rev-vdW-DF2 predicts that orthorhombic BTe [Fmm2, #42] has a theoretical direct gap E$_g$,dir of 2.293 eV.

HSE06+D3 predicts that cubic xenon (Xe) [Im$\bar{3}$m, #229] has a theoretical direct gap E$_g$,dir of 7.379 eV and an E − E$_{fcc}$ of 4.68 meV atom⁻¹. When Xe (Fm-3m) is measured, the band gap is 9.3 eV (exciton series limit in absorption and reflection).

HSE06+D3 predicts that orthorhombic SnZrTe$_4$ [Cmc2$_1$, #36] (+2.25% uniaxial deformation along [010], cell otherwise fixed) has a theoretical direct gap E$_g$,dir of 0.870 eV.

HSE06+D3(BJ) predicts that C10H24P2O4 [C2/m] (at 2 GPa) has a theoretical direct gap E$_g$,dir of 5.040 eV.

HISS gives trigonal Al$_5$GaAs$_5$Sb [P3m1, #156] a theoretical direct gap E$_g$,dir of 1.275 eV.

HSEsol gives orthorhombic Cu$_2$SiSe$_3$ [Imm2, #44] (at p = 1 GPa) (remark: doubtful) a theoretical direct gap E$_g$,dir of 0.691 eV.

hybrid DFT (HSE06) predicts that tetragonal NbHf$_2$AlO$_8$ [I$\bar{4}$m2, #119] (ε$_{biax}$ = -2.4% in the (001) plane, all other strains zero) has a theoretical direct gap E$_g$,dir of 4.162 eV, a median of the energy distribution of optical transitions of 10.60 eV, a strain-induced change in total energy of 23.08 meV atom⁻¹ and a ⟨σ$_∥$⟩ (tension positive) of -13.09 GPa.

M06-SX gives zincblende gallium antimonide [F$\bar{4}$3m, #216] (ε$_{biax}$ = +2% in the (001) plane, all other strains zero) a theoretical direct gap E$_g$,dir of 0.621 eV, a strain-induced change in total energy of 7.835 meV atom⁻¹ and a ⟨σ$_∥$⟩ (tension positive) of 2.351 GPa. In the lab, unstrained GaSb (ZnS type, F-43m) shows a band gap of 0.7 eV (298 K).

DFT (r2SCAN) gives trigonal Zn$_2$Mg$_2$S$_3$Se [P3m1, #156] ([11$\bar{2}$0] axis strained uniaxially by -1%) a theoretical direct gap E$_g$,dir of 2.424 eV.

TASK predicts that rhombohedral HgPdF$_6$ [R$\bar{3}$, #148] has a theoretical direct gap E$_g$,dir of 2.095 eV.

r²SCANh predicts that Sr2GeSe4 [Ama2] has a theoretical direct gap E$_g$,dir of 2.762 eV. In experiments on it, the band gap is 2.0 eV (optical).

DSH predicts that C16H4Cl4N4 [P-1] (at 4 GPa) has a theoretical direct gap E$_g$,dir of 2.846 eV.